Computed values

cubic Ta-Mo-Fe compound Ta2MoFe (Fm-3m, no. 225); r²SCAN; volume: 15.4 A^3/atom
Hf6PtAl2 (P-62m); r²SCAN; volume: 20.1 A^3/atom
Ruddlesden–Popper Sr3Co2O5Cl2; r2SCAN+U+rVV10; volume: 14.9 A^3/atom [measured: volume = 15.33 Å³/atom (diffraction)]
CaAgTeF (P4/nmm); PBEsol; volume: 20.1 A^3/atom
rhombohedral Li8PbO6 (octalithium plumbate) (R-3, no. 148); r²SCAN; volume: 9.2 A^3/atom [measured: volume = 9.24 Å³/atom (diffraction)]
tetragonal TiHfCN (P4/mmm, no. 123); PBEsol; volume: 10.8 A^3/atom
BiGeI (R-3m); rev-vdW-DF2; volume: 36.1 A^3/atom
tetragonal barium lead selenide (BaPb3Se4) (I4/mmm, no. 139); r2SCAN+rVV10; volume: 30.8 A^3/atom
tetragonal Na5Co2S4Br (I4mm, no. 107); r²SCAN; volume: 21.4 A^3/atom
Zr3Ti2GaAl3 (P63/mcm); r²SCAN; volume: 18.6 A^3/atom
orthorhombic zinc fluoride (Zn2F5) (Cmmm, no. 65); r2SCAN+rVV10; volume: 13.3 A^3/atom
orthorhombic Ac3Si3F2 (Cmcm, no. 63); r2SCAN+rVV10; volume: 22.9 A^3/atom
rhombohedral Sr4La3Te4Cl6 (R-3m, no. 166); r²SCAN; volume: 31.6 A^3/atom
tetragonal potassium lithium telluride (KLiTe) (P4/nmm, no. 129); PET-OMat-S (machine-learned potential); volume: 30.4 A^3/atom [measured: volume = 30.12 Å³/atom (diffraction)]
rock-salt lithium chloride (Fm-3m, no. 225); PBEsol; volume: 16.2 A^3/atom [measured: volume = 17.00 Å³/atom (diffraction)]
full-Heusler LiPd2Ge; r²SCAN; volume: 13.7 A^3/atom
orthorhombic tungsten cobalt boride (WCoB2) (Pnma, no. 62); r²SCAN; volume: 9.0 A^3/atom
tetragonal magnesium lead selenide (MgPbSe2) (P4/mmm, no. 123); RPBE; volume: 26.9 A^3/atom
orthorhombic MnTe2 (manganese ditelluride) (Pnnm, no. 58); r2SCAN+rVV10; volume: 27.7 A^3/atom [measured: MnTe2 (Pa-3): volume = 27.89 Å³/atom (diffraction)]
monoclinic sodium palladium zirconium fluoride (NaPdZr2F11) (C2/m, no. 12); r²SCAN; volume: 15.0 A^3/atom [measured: volume = 14.82 Å³/atom (diffraction)]
tetragonal barium strontium gold oxide (BaSrAu4O4) (I-4m2, no. 119); r2SCAN+rVV10; volume: 17.9 A^3/atom
tetragonal Ba2CaBN3 (P4/mmm, no. 123); r²SCAN; volume: 19.0 A^3/atom
CdHgS2 (P3m1), at 4 GPa; LDA; volume: 23.2 A^3/atom
rutile-type silica, -2% uniaxial strain parallel to [110]; PBEsol; volume: 7.7 A^3/atom [measured: unstrained SiO2 (P42/mnm): volume = 7.75 Å³/atom (diffraction)]